{"formula": "alpha-hafnium", "xc": "GGA-PBEsol", "volume per atom [Å3/atom]": 21.5, "experiment": "volume = 22.35 Å³/atom (diffraction)"}
{"formula": "InAlSb₂", "sg": "P4̄m2", "xc": "LDA", "volume per atom [Å3/atom]": 31.1}
{"formula": "Os₄B₄H", "sg": "P3̄m1", "xc": "r²SCAN", "volume per atom [Å3/atom]": 9.4}
{"formula": "SrCrF₄", "sg": "I4/mcm", "xc": "r²SCAN+U+rVV10", "volume per atom [Å3/atom]": 14.4, "experiment": "volume = 14.64 Å³/atom (diffraction)"}
{"formula": "Cs₃BiO₄", "sg": "Pmmn", "xc": "r²SCAN+rVV10", "volume per atom [Å3/atom]": 25.6}
{"formula": "rocksalt hafnium nitride", "sg": "Fm3̄m", "case": "(110) in-plane biaxial strain of -1.2%", "xc": "r²SCAN", "volume per atom [Å3/atom]": 11.4, "experiment": "unstrained HfN (Fm-3m): volume = 11.53 Å³/atom (diffraction)"}
{"formula": "rhombohedral K₂Sn₂O₃", "sg": "R3̄m", "xc": "r²SCAN+rVV10", "volume per atom [Å3/atom]": 20.7, "experiment": "volume = 21.28 Å³/atom (diffraction)"}
{"formula": "FeHPO₄·H₂O", "sg": "P2₁", "xc": "r²SCAN+U", "volume per atom [Å3/atom]": 10.6}
{"formula": "CuTaTe₅", "sg": "I4̄", "xc": "r²SCAN+rVV10", "volume per atom [Å3/atom]": 33.0}
{"formula": "YGa₂", "sg": "P6/mmm", "xc": "vdW-DF-C09", "volume per atom [Å3/atom]": 20.4, "experiment": "volume = 21.10 Å³/atom (diffraction)"}
{"formula": "Re2SbO6", "sg": "C2/c", "xc": "GGA-PBE", "volume per atom [Å3/atom]": 12.4}
{"formula": "cadmoselite (cadmium selenide)", "xc": "vdW-DF-C09", "volume per atom [Å3/atom]": 28.5, "experiment": "volume = 28.05 Å³/atom (diffraction)"}
{"formula": "RbAcMo2O8", "sg": "I-4", "xc": "r²SCAN", "volume per atom [Å3/atom]": 16.1}
{"formula": "Na₂CoS₂", "sg": "Ibam", "xc": "r²SCAN", "volume per atom [Å3/atom]": 20.2}
{"formula": "BaAcTe2", "sg": "R-3m", "xc": "r²SCAN+rVV10", "volume per atom [Å3/atom]": 39.6}
{"formula": "Ba₂CoTaO₆", "sg": "I4/mmm", "xc": "r²SCAN", "volume per atom [Å3/atom]": 13.3}